Compound  Space group  System  Functional  Energy above the Pourbaix hull at pH = 7 and E = 1.23 V [eV per atom]  Proportion of atoms other than O and H forming aqueous or gaseous species at 1.23 V and pH 7 [%]  PBR based on oxygen-containing solid products (pH 7, 1.23 V)
Ba4 Mn8 O27 Sr5 Ti1  R3m  pH: 7  a Pourbaix diagram (r²SCAN, with tabulated energies of ions and oxides)  0.20  44  0.5